r2SCAN+U predicts that MgV4O10 (P-1) has a me* of 2.90 m0.
r²SCAN predicts that beta-ErH2 (Fm-3m) (-2% biaxial strain in the (110) plane) has a mean density of states in a window of roughly ±0.2 eV centred on EF of 0.661 states/eV per atom, a Fermi-surface average of vF of 2.053 10⁵ m/s, a near-EF spin polarization of -68.23 %, a highest spin moment of any atom of 2.807 Bohr magnetons, a strain energy per atom of -197.9 meV per atom and an average in-plane stress (tensile positive) of -3.213 GPa. In experiments on unstrained ErH2 (Fm-3m), the ordered moment is 2.75 μB (powder, for Er, 166Er Mössbauer hyperfine field).
GGA-PBEsol gives Cu₄RuAl₅ (P4/mmm, no. 123) a mean density of states in a window of roughly ±0.2 eV centred on EF of 0.217 states/eV per atom, a modulus of rigidity (Hill average) of 67.31 GPa, a modulus of elasticity (Hill average) of 174.9 GPa, an elastic modulus C11 of 198.9 GPa, an elastic modulus C12 of 122.0 GPa and an elastic modulus C13 of 112.8 GPa.
r²SCAN gives Na2ZrGe2O7 (P-1) a me* of 0.50 m0.
r2SCAN+rVV10 gives the Ir (001)–bixbyite-structured Sc₂O₃ (110) interface (remark: this method failed a lab check: a work of adhesion's change between two substrates) a work of separation W_sep of 1.73 J/m², a min(W_sep, 2γ_metal) of 1.73 J/m² and an equilibrium contact angle of 121 degrees.
PET-OMat-S (machine-learned potential) gives Ba₃Rh₆Zn₂Cd (C2/m, no. 12) a modulus of rigidity (Hill average) of 21.36 GPa, a modulus of elasticity (Hill average) of 57.34 GPa, a maximum zone-centre vibrational frequency of the computational cell of 221.5 cm^-1, a mixing energy relative to BaRh₂Zn and BaRh₂Cd in the R3̄m structure of 8.794 meV per atom, a Poisson's ratio (Voigt–Reuss–Hill average) of 0.342 and a longitudinal sound speed in the polycrystalline material of 3.569 km/s.
r²SCAN predicts that Hf₂RuIn (P4/mmm, no. 123) has an unscreened free-electron (Drude) plasma energy of 3.84 eV, a lowest principal unscreened plasma frequency of 3.54 eV, a lowest volume plasmon energy Ep of 12.94 eV, a fraction of incident sunlight absorbed by an opaque specimen of 46 %, a luminous transmittance T_lum for a 10 nm thin film of 18 % and a spectral extent of optical hyperbolicity of 0.00 eV.
r2SCAN+rVV10 with HSE06 band edges gives a Ca monovacancy in Ba₂CaAl₂As₄ (C2/m, no. 12) (remark: further charges may be stable) a trap level Et − Ev (2+/0) of 0.15 eV, a trap depth Ec − Et (2+/0) of 0.68 eV, a trap level Et − Ev (0/2-) of 0.50 eV and a trap depth Ec − Et (0/2-) of 0.34 eV.
r²SCAN gives RuIr2 (P-3m1) a calculated band-gap energy of 0.00 eV.
HSE gives Te on Bi's site in Sr4BiI5 (C2/m) a trap level Et − Ev (+/0) of 1.88 eV and a trap depth Ec − Et (+/0) of 0.11 eV.
HSEsol+SOC predicts that NiAgCu₆ (P2/m, no. 10) (at 5 GPa) has a calculated band-gap energy of 0.00 eV.
HSE gives spinel MnRh₂O₄ a largest atomic magnetic moment of 4.07 Bohr magnetons, a saturation magnetization of 0.00 T and an energy gain of the FM state over the most stable alternative spin configuration of -10 meV per magnetic atom.
r²SCAN gives Pt₂Ga₅ (C2/c, no. 15) an enthalpy of formation of -0.46 eV/atom.
r²SCAN predicts that CeNi (Cmcm, no. 63) has a real permittivity ε′ at 633 nm of -1.1 and an absorptive part ε2 of the complex permittivity for 633 nm light of 24.
r²SCAN predicts that BaCa4Cu2N4 (P4/ncc) has an average Ba Bader charge of 1.32 e, an average Ca Bader charge of 1.42 e, an average Cu Bader charge of 0.06 e and an average N Bader charge of -1.78 e.
r²SCAN predicts that ordered In₀.₆₂₅Ga₀.₃₇₅ (Cmmm, no. 65) has a real permittivity ε′ at 633 nm of -46 and an absorptive part ε2 of the complex permittivity for 633 nm light of 15.